Computed values

* P2TeO6F2 (P-3), conduction-band electrons: HSE06 with spin–orbit coupling (remark: The electrons are so heavy that they may hop rather than move in bands, which the calculation assumes) peak relaxation-time-normalized power factor at 300 K 5.1 ×10¹⁰ W/(m K² s), peak relaxation-time-normalized power factor at 600 K 4.8 ×10¹⁰ W/(m K² s), peak relaxation-time-normalized power factor at 900 K 3.7 ×10¹⁰ W/(m K² s)
* BaMn2Sb2 (I4/mmm): B3LYP Debye temperature 179 K [lab value: Debye temperature 202 K (tetragonal ThCr2Si2-type, calorimetric, heat capacity)]